ZnAl8As9 [No. 44]
functional: r2SCAN
D_calc: 3.86 g/cm^3
energy relative to competing phases: 33 meV per atom
energy of cohesion: 3.66 eV/atom
DOS at EF: 0.18 per eV per atom

La2SnS5 [No. 55]
functional: r2SCAN
relative coherence contribution to the lattice thermal conductivity at room temperature (r2SCAN): 9 %
κL anisotropy (max/min) at room temperature from the r²SCAN phonon BTE: 2.28
300 K lattice thermal conductivity (LTC) in the lowest-κ direction from r2SCAN Boltzmann transport calculations: 1.51 W/(m·K)
mean phonon Γ/ω (r2SCAN, 300 K): 2.4 %
phonon thermal conductivity κph in the direction where it is highest, from the Boltzmann equation with r2SCAN at room temperature: 3.43 W/(m·K)
MFP below which phonons contribute 50% of κ_lat at room temperature (r²SCAN, BTE): 14.3 nm

K2BaTiS4 [I-42m]
functional: HSE06
calculated minimum vertical gap between the valence and conduction bands: 2.95 eV

LuBO3 [No. 63]
functional: r2SCAN
average volume per atom: 12 Å^3/atom
experiment: LuBO3 (R-3c): volume 11.31 Å³/atom (diffraction)

Hg2Sb3I [No. 15]
functional: r²SCAN+rVV10
D_calc: 7.60 g/cm^3
energy relative to competing phases: -13 meV per atom
energy of cohesion: 2.01 eV/atom

C54 TiSi2, under uniaxial strain of -0.75% in the [010] direction
functional: PBEsol
longest center-to-vertex distance in the Si coordination polyhedron: 2.764 Å
mean transverse normal strain: 0.052 %

CsCoO2 [No. 33]
functional: r²SCAN+U
E_form: -1.4 eV/atom

B27-TiB
functional: PBEsol
Debye temperature from elastic wave velocities: 978.4 K
experiment: Debye temperature 662 K (calorimetric, traces of TiB2, low-temperature specific heat)